Calculated properties

ZrNiAg [P4/nmm]; DFT-r2SCAN; magnitude of the Ni quadrupole coupling constant: 4.24 MHz; highest ν_NQR(Ni): 2.12 MHz; electric field gradient Vzz at Ag: -5.02 ×10²¹ V/m²; ηQ(Ag): 0.00
Rh5Ir4Cu [P4/mmm]; DFT-r2SCAN; bare Drude plasma energy: 7.09 eV; lowest unscreened intraband plasma energy over electric-field directions: 5.39 eV; plasmonic FOM (−Re ε/Im ε) at 633 nm: 0.79; solar absorptance αs (opaque): 19 %; fraction of daylight transmitted by a 10-nm-thick film: 10 %; width of the energy range where the principal components of Re ε differ in sign: 0.00 eV
KNaPbF6 [P-31c]; r2SCAN shifted to the HSE06 gap; ordinary refractive index at 589 nm: 1.44; refractive index for 589 nm light polarised parallel to the c-axis: 1.43
La2Ni3 [Cmce]; DFT-r2SCAN; magnetization M: 0.00 μB/atom
LiRaCuF6 [P312]; DFT-r2SCAN; effective hole mass parallel to the ab plane: 10 m_0; hole effective mass along the c axis: 7.9 m_0
MgCdSi2Sb4 [I-4]; DFT-PBEsol; theoretical direct gap Eg,dir: 0.602 eV
rhombohedral Pt3Te4(0001) on cubic LiAlGe(110); r2SCAN+rVV10; shortest interatomic distance across the interface: 2.67 Å; interfacial dipole shift: 0.911 eV
AgGaOS [P21/c]; GW (G0W0 from r2SCAN); theoretical VBM–CBM gap: 2.02 eV
Zr2CN [P4/mmm]; DFT-r2SCAN; a-axis resistivity at 300 K: 15 μΩ·cm; ρ (I ∥ c) at 300 K: 13 μΩ·cm
Hf2CuGa2 [P4/mbm], (100) surface plane, 9.5 Å thick film; DFT-PBEsol; surface energy γ: 2.12 J/m^2
K(NH3)2NH2 [C2221], conduction electrons; r2SCAN + SOC; Seebeck coefficient at 900 K and a carrier concentration of 1e+18 cm⁻³: -542 μV K⁻¹; Seebeck coefficient at 900 K and a carrier concentration of 1e+19 cm⁻³: -345 μV K⁻¹; Seebeck coefficient at 900 K and a carrier concentration of 1e+20 cm⁻³: -162 μV K⁻¹
C12H8CoN10 [C2/m]; r2SCAN+rVV10; magnetization M: 0.03 μB/atom
MnCo3N [Pm-3m]; DFT-r2SCAN; density of states at the Fermi level: 0.22 per eV per atom
ZrTa3SiGe3Te4 [Cm]; rVV10; theoretical VBM–CBM gap: 0.00 eV
cubic Li(100) on cubic HfB12(100); r2SCAN+rVV10; work of separation (WoS): 3.11 J/m^2; shortest interatomic distance across the interface: 1.97 Å; work function difference (Li minus HfB12): -1.69 eV
2H-tungsten(IV) selenide [P63/mmc]; PET-OMat-S+D3(BJ) (machine-learned potential); lattice thermal conductivity (κxx + κyy + κzz)/3 at 300 K: 34.48 W/(m·K); κL (⊥ c, 300 K): 50.42 W/(m·K); κL along the c axis at 300 K: 2.616 W/(m·K); isotopically pure lattice thermal conductivity κ_pure at 300 K, averaged over x, y and z: 37.64 W/(m·K); vs observed: thermal conductivity = 2.2 W/(m K) (along c, 295 K, time-domain thermoreflectance), thermal conductivity = 40 W/(m K) (in the basal plane, 295 K, time-domain thermoreflectance), thermal conductivity = 2.45 W/(m K) (along c, 295 K, time-domain thermoreflectance)
Zr5CN4 [R-3m]; DFT-r2SCAN; a-axis resistivity at 300 K: 17 μΩ·cm; ρ (I ∥ c) at 300 K: 19 μΩ·cm
uranium dinitride [Fm-3m]; DFT-r2SCAN; formation enthalpy: -1.56 eV atom⁻¹
KAu3Sn3 [Pmmn], (111) surface plane; DFT-r2SCAN; surface energy γ: 0.51 J/m^2
trititanium pentaoxide [C2/m]; r2SCAN+U; energy separation to the next valence band of the same spin: 0.55 eV
Mg3CdO4 [I4/mmm]; DFT-HSE06; theoretical lowest direct bandgap: 4.73 eV; theoretical electronic band gap Eg with SOC included: 2.80 eV
Mg2Y3Tl [P-3m1]; SevenNet-l3i5 (machine-learned potential); G_Hill: 15.81 GPa; Young's modulus E in the Hill approximation: 42.58 GPa; C11: 74.85 GPa; C12: 36.93 GPa; C13: 26.93 GPa; C33: 84.20 GPa
Fe4Te3Se [P1]; r2SCAN+rVV10; theoretical VBM–CBM gap: 0.55 eV
R-3m NaHF2(01-12) on Ia-3 Lu2O3(100); r2SCAN+rVV10; work of separation (WoS): 1.35 J/m^2; shortest interatomic distance across the interface: 0.96 Å; interfacial dipole shift: -0.27 eV